Task: estimate the r²SCAN result for RhSc3S6 (rhodium scandium sulfide) (R-3) (remark: doubtful).
Answer: one-third of the trace of the high-frequency dielectric tensor 11.17 and static refractive index n(0) averaged over directions 3.343

Task: estimate the PET-OMat-S (machine-learned potential) result for Sc4RhCu2Pb (R-3m).
Answer: formation enthalpy -0.47 eV atom⁻¹

Task: estimate the r²SCAN+U result for K4TlNp3O12 (potassium thallium neptunium oxide) (Im-3m).
Answer: density of states at the Fermi level 0.024 per eV per atom

Q: What does r²SCAN+U give for Fe3O2F4 (C2)?
A: The effective mass of holes in the [101] direction is 5.2 m0.

Q: What does r²SCAN+DMFT at 600 K with a fixed double counting, paramagnetic give for Fe3Sn6Sb (C2/m) (double counting: fixed, bands: r2scan, kelvin: 600)?
A: The Eg (DMFT, paramagnetic) is 0.0 eV, the largest persistent on-site moment along one axis in the paramagnetic DMFT solution is 0.92 Bohr magnetons and the maximum DMFT instantaneous local moment √⟨m_z²⟩ is 1.98 Bohr magnetons.

Task: estimate the r²SCAN result for tetragonal double perovskite Sr2ZnWO6.
Answer: volume per atom 12.5 Å³ per atom
Experimentally, Sr2ZnWO6 (Fm-3m) has a volume of 12.59 Å³/atom (diffraction).

Q: What does r²SCAN give for SrY2RhO6 (P21/c)?
A: The average partial charge on strontium by Bader partitioning is 1.57 e, the average partial charge on yttrium by Bader partitioning is 2.22 e, the average partial charge on rhodium by Bader partitioning is 1.63 e and the average partial charge on oxygen by Bader partitioning is -1.27 e.

Task: estimate the r²SCAN result for the Ni-Rh-Ir compound Ni2RhIr2 (P-3m1).
Answer: 3d-projected local density of states at the Fermi level per eV per nickel atom 1.08, 4d-projected local density of states at the Fermi level per eV per rhodium atom 1.18 and 5d-projected local density of states at the Fermi level per eV per iridium atom 0.89